According to r2SCAN+SOC, the (110) surface plane of Mg5La2Y [I4/mmm] (thickness t = 12.9 Å) has a calculated band gap of 0.0 eV.

According to r2SCAN+U, CrAmCmHfO6 [F-43m] has a calculated band gap of 0.1 eV.

According to HSE06, MnFe7N2 [I4/mmm] has a calculated band gap of 0.0 eV.

At the HSE06 level, YSc2Sb3 [I4/mmm] shows a calculated band gap of 0.0 eV.

At the r2SCAN+rVV10 level, ordered HfTe1.5Se0.5 [P-3m1] shows a calculated band gap of 0.0 eV.

According to HLE16, cesium tribromocuprate(II) [I4/mmm] (+0.8% [001] uniaxial strain) has a calculated band gap of 0.3 eV. When unstrained CsCuBr3 (orthorhombic, face-sharing octahedral dimers, C2221) is measured, the band gap is 1.8 eV (powder, 300 K, diffuse reflectance UV-Vis).

At the LDA level, BaBiAsO6 [P312] shows a calculated band gap of 1.8 eV.

At the r2SCAN level, CoPd3 [Cmmm] shows a calculated band gap of 0.0 eV.

At the HSE06 level, SrGeSe2 [Pmn21] shows a calculated band gap of 1.6 eV.

At the r2SCAN+rVV10 level, Ba2ScZrSe6 [Fm-3m] shows a calculated band gap of 0.0 eV.

According to r2SCAN-L, C7H7IN2S [P-1] (at 2 GPa) has a calculated band gap of 3.0 eV.

At the HSE06 level, Ba4RhO6 [R-3c] shows a calculated band gap of 1.5 eV.

According to r2SCAN50, SbAlCl6 [C2/m] (+1% biaxial strain in the (010) plane) has a calculated band gap of 7.1 eV.

At the HSE12 level, Nb3Ta2Mo4 [P-3m1] shows a calculated band gap of 0.0 eV.

At the DD-RSH-CAM level, RbKH2I4 [I422] (I422 order with 33% unlike pairs) shows a calculated band gap of 5.9 eV.

At the HSE06 level, Li8(NO3)6(O2) [C2/c] shows a calculated band gap of 3.3 eV.

According to rev-vdW-DF2, TaMo4S6Se4 [P3m1] has a calculated band gap of 0.0 eV.

According to HSE06, Rb4K5As3 [C2/m] has a calculated band gap of 0.1 eV.

According to HSE06, ZnMnP2O7 [P-1] has a calculated band gap of 4.7 eV.

At the HSE06 level, Cs3LaAc2O6 [C2/m] shows a calculated band gap of 3.8 eV.

According to r2SCAN, SbGaF6 [R-3] has a calculated band gap of 4.4 eV.

According to HSE06, RbHoS2 [R-3m] (remark: 4f levels left out) has a calculated band gap of 3.2 eV.

At the HSE06+D3(BJ) level, bismuthinite (Bi2S3) [Pnma] (+3% biaxial strain in the (100) plane, other dimensions held) shows a calculated band gap of 2.1 eV. Experiment gives unstrained Bi2S3 (orthorhombic, Pnma) a band gap of 1.3 eV.

At the r2SCAN level, Y2Pt4Ga3 [Cmce] shows a calculated band gap of 0.0 eV.

According to HSE06, LaY2TaO7 [Cmcm] has a calculated band gap of 5.3 eV.

At the HSE06 level, Ba2TiPbO6 [P4/mmm] shows a calculated band gap of 1.0 eV.

At the HSE06 level, K4LiRh3O8 [R-3m] shows a calculated band gap of 1.1 eV.

At the r2SCAN+rVV10 level, Na2H4Te2O7 [P-1] shows a calculated band gap of 4.1 eV.

According to HSE06, Ca9Sn3O2 [P-3m1] has a calculated band gap of 0.5 eV.

According to HSE06, monoclinic zirconium(IV) oxide [P21/c] has a calculated band gap of 5.2 eV. Experiment gives ZrO2 (P21/c) a band gap of 5.5 eV.

At the HSE06 level, C11H15BO3 [P-1] shows a calculated band gap of 4.4 eV.

According to r2SCAN50, Ca3GeO [Imma] (+2.25% [010] uniaxial strain, lateral dimensions fixed) has a calculated band gap of 2.4 eV. Experiment gives unstrained Ca3GeO (Imma) a band gap of 0.8 eV (powder, diffuse reflectance).